DFT results

crystal, space group, system, expt., functional, remark, result
CaCd5As4, P-3m1, -, -, PET-MAD-S 1.6 (machine-learned potential), -, ΔHf -0.4 eV per atom
Pd8In, I4/mmm, -, -, r²SCAN, -, calculated band-gap energy 0.0 eV
AgHg₂Br₅, "Cm, no. 8", -, -, r2SCAN+rVV10 shifted to the HSE06 gap, -, static index of refraction (electronic only) 2.24; high-frequency relative permittivity 5.03; refractive index n (λ = 589 nm) 2.42; Δn(λ → ∞) 0.297; double refraction for 589 nm light 0.433; threshold energy for direct absorption of 1 per micrometer 2.49 eV
FrTl₂Cl₃, "I4/mmm, no. 139", -, -, r2SCAN+rVV10, -, calculated minimum direct band gap 3.40 eV; calculated band gap including spin-orbit coupling 3.13 eV; calculated minimum direct band gap with spin-orbit coupling 3.13 eV
AgAlSiTe₄, "I4̄, no. 82", -, -, r2SCAN+rVV10 and r2SCAN, -, main Raman peak position 91 cm⁻¹; percentage of the total Raman spectral area in the strongest line 26; Raman scattering efficiency of the most intense mode 5400 ×10⁻⁹ per cm per sr; sum of the scattering efficiencies of all Raman lines 21000 ×10⁻⁹ per cm per sr; ⟨ε∞⟩ 8.69
V4W, R-3m, -, -, r²SCAN, -, ΔHf 0.0 eV per atom
BaAg₂MnV₂O₈, "P3̄, no. 147", -, -, HSE, -, largest absolute integrated magnetization in any Mn atomic sphere 4.20 Bohr magnetons
BaPdAgGa, R3m, -, -, MACE-MPA-0 (machine-learned potential), without LO-TO splitting, highest-frequency Γ mode without LO–TO splitting 155 cm⁻¹
rutile iridium oxide, -, -, "resistivity = 28 μΩ cm (rutile, single crystal, in the basal plane, 300 K, resistivity), resistivity = 49 μΩ cm (rutile, single crystal, along c, 300 K, resistivity)", r²SCAN, -, a-axis resistivity at 300 K 7.5 μΩ·cm; resistivity parallel to c at 300 K 12 μΩ·cm
C₁₂H₈CoN₁₀, "C2/m, no. 12", -, -, r2SCAN+rVV10, -, ΔHf 0.2 eV per atom
Ag2GeTeO6, R3, -, -, r²SCAN, -, powder d_eff 3.68 pm/V; largest nonlinear optical coefficient d with fundamental and second harmonic polarised in the same direction 7.32 pm/V; Miller coefficient 0.096 pm/V
Cu2ZnSiSe4, Pmn21, electrons, -, HSE06+SOC, -, S at carrier concentration 1e+18 cm⁻³ and T = 600 K -353 uV/K; S at carrier concentration 1e+19 cm⁻³ and T = 600 K -171 uV/K; S at carrier concentration 1e+20 cm⁻³ and T = 600 K -78 uV/K
ordered Hg₀.₅Cd₀.₅Te, "Pbam, no. 55", -, -, r²SCAN, -, optical dielectric constant calculated with r2SCAN 9.67
"a-Si–Ca–O–N (32.9 at.% Si, 8.8 at.% Ca, 25.7 at.% O and 32.7 at.% N)", -, -, -, r²SCAN, a learned potential made the glass, static relative permittivity εr 8.352
C₂₀H₁₈F₈I₂N₄O₂, "P1̄, no. 2", -, -, HSE, -, calculated minimum direct band gap 4.75 eV; calculated band gap including spin-orbit coupling 4.72 eV; calculated minimum direct band gap with spin-orbit coupling 4.74 eV
TlIF6, R-3m, -, -, GGA-PBEsol, -, atomic volume 19 Å^3/atom
ZnScGaO₄, "R3m, no. 160", conduction-band electrons, -, r2SCAN+SOC, -, S at carrier concentration 1e+18 cm⁻³ and T = 900 K -509 uV/K; S at carrier concentration 1e+19 cm⁻³ and T = 900 K -313 uV/K; S at carrier concentration 1e+20 cm⁻³ and T = 900 K -137 uV/K
Cs₆OTe₂, "P3̄m1, no. 164", -, -, HSE, -, calculated band-gap energy 2.6 eV
InCr₃S₅, "C2/m, no. 12", -, -, r²SCAN, -, 5s-projected electron count per In site in the occupied bands 1.8; occupied In 5s band centre relative to the VBM -3.11 eV; 5p-projected electron count per In site in the occupied bands 1.0; 3d-projected electron count per Cr site in the occupied bands 4.7; occupied Cr 3d band centre relative to the VBM -2.39 eV; 3p-projected electron count per S site in the occupied bands 4.7
C₈H₂₄O₄P₂S, "P4₂/nmc, no. 137", -, -, r2SCAN+rVV10, -, ρ 1.45 g/cc
CaYbNi₄Ge₂, "P6̄m2, no. 187", -, -, r²SCAN, -, Ca 3d partial density of states at the Fermi level per eV per Ca atom 0.23; Yb 5d partial density of states at the Fermi level per eV per Yb atom 0.31; Yb 4f partial density of states at the Fermi level per eV per Yb atom 2.06; Ni 3d partial density of states at the Fermi level per eV per Ni atom 0.50; Ge 4s partial density of states at the Fermi level per eV per Ge atom 0.023; Ge 4p partial density of states at the Fermi level per eV per Ge atom 0.41
Bi₂OSe₂, "P4/nmm, no. 129", -, -, r2SCAN+rVV10, -, vibrational free energy F_vib at T = 50 K 26 meV per atom; vibrational free energy F_vib at T = 100 K 19 meV per atom; vibrational free energy F_vib at T = 200 K -7 meV per atom; vibrational free energy F_vib at T = 298 K -44 meV per atom; vibrational free energy F_vib at T = 600 K -201 meV per atom; vibrational free energy F_vib at T = 1000 K -468 meV per atom
ordered Cs₂S₀.₅Te₀.₅, "R3̄m, no. 166", -, -, PET-OMat-S (machine-learned potential), -, atomic volume 53 Å^3/atom
Ca₃NbO₄, "P2/c, no. 13", -, -, GGA-PBEsol, -, lowest zone-center optical phonon frequency (negative if imaginary) -70.37 cm⁻¹